When Ca2Hf3O8 (space group C2/m) is calculated with the RPA on formation and cohesion (on r2SCAN's orbitals), the cohesive energy in the random-phase approximation is 6.83 eV/atom and the RPA energy of formation ΔE$_{f}$ is -3.61 eV/atom.
When Dy$_{4}$Po$_{3}$S$_{4}$ (space group C2/m, #12) is calculated with r2SCAN+rVV10, the volume per atom is 28.0 A^3/atom.
We ran DFT-r2SCAN on Hf2MoIr (space group Fm-3m) and found that its mass density is 15.39 g/cm³, its E$_{compound}$ − E$_{competing}$ phases is 10 meV/atom, its energy of cohesion is 7.05 eV/atom and its DOS at the Fermi level is 0.98 per eV per atom.
We ran DFT-HSE06 on a nanosheet of PbFAt (space group P4/nmm, #129) (1-layer slab) (remark: doubtful: it includes the strain energy of another functional's geometry) and found that its heat of formation is -1.66 eV/atom.
We ran r2SCAN+U on HfTiO4 (space group P2/c) and found that its volume per atom is 10.5 A^3/atom.
We ran r2SCAN+D3(BJ) on C$_{16}$H$_{6}$Cl$_{2}$N$_{4}$ (space group P2$_{1}$/c, #14) (pressurized to 2 GPa) (remark: without LO-TO splitting) and found that its highest phonon wavenumber at q = 0 (without LO–TO splitting) is 3219 cm-1.
We ran DFT-r2SCAN on SrNbO$_{3}$ (space group Imma, #74) and found that its volume per atom is 13.1 A^3/atom. In the lab, SrNbO3 (Pnma) shows a volume of 13.07 Å³/atom (diffraction).
When Fe$_{3}$Co (space group P2$_{1}$/m, #11) is calculated with DFT-r2SCAN, the shortest Fe–Co distance is 2.43 Å and the d$_{NN}$(Fe–Fe) is 2.46 Å.
We ran DFT-r2SCAN on ScMg$_{2}$Ag$_{3}$ (space group P4/mmm, #123) and found that its calculated band gap E$_{g}$ is 0.00 eV.
We ran Boltzmann equation in r2SCAN on Tb7Cu3Te12 (space group P1) and found that its off-diagonal share of the lattice thermal conductivity at 300 K from r2SCAN Boltzmann transport is 11.95 %, its κ$_{L}$ anisotropy (max/min) at 300 K from the r²SCAN phonon BTE is 1.88, its lowest principal lattice thermal conductivity at 300 K from the phonon Boltzmann equation with r2SCAN force constants is 0.84 W/m·K, its r2SCAN Boltzmann-equation mean phonon linewidth relative to frequency at 300 K is 2.41 % and its r2SCAN direction-averaged lattice thermal conductivity κ$_{L}$ at 300 K is 1.33 W/m·K.
When P2/c GdTaO4(001) on I41/a CaMoO4(001) is calculated with r2SCAN+rVV10, the ideal work of separation is 1.90 J m-2, the shortest distance across the interface is 2.36 Å and the interface dipole potential step ΔV is -0.00732 eV.
We ran DFT-r2SCAN on Sr2PtCuAl4 (space group Amm2) and found that its second-order elastic constant C$_{44}$ is 28.6 GPa, its second-order elastic constant C$_{55}$ is 30.7 GPa and its second-order elastic constant C$_{66}$ is 64.8 GPa.
We ran DFT-r2SCAN on CrRh$_{2}$Te$_{4}$ (space group C2/m, #12) and found that its magnetic moment per atom is 0.57 Bohr magnetons per atom.
We ran DFT-r2SCAN on Ir-193 Mossbauer data on Rb$_{3}$Ir$_{2}$H$_{9}$ (space group P6$_{3}$/mmc, #194) and found that its Ir isomer shift δ (vs. Ir metal) is 0.45 mm/s.
We ran DFT-r2SCAN on PrScGe (space group I4/mmm, #139) and found that its unscreened Drude ħω_p is 2.18 eV, its minimum unscreened plasma energy over polarizations is 1.49 eV, its energy of the lowest plasmon mode is 13.92 eV, its solar absorptivity of the opaque material is 54 %, its VLT (10 nm film) is 29 % and its width of the hyperbolic region is 0.00 eV.
When amorphous W–Y–Al–P alloy (51 at.% W, 20 at.% Y, 12 at.% Al and 17 at.% P) is calculated with DFT-r2SCAN (remark: a learned potential made the glass; the alloy has partly unmixed), the specific heat capacity in the harmonic approximation at 500 K is 0.202 J/(g K) and the specific heat capacity in the harmonic approximation at 600 K is 0.204 J/(g K).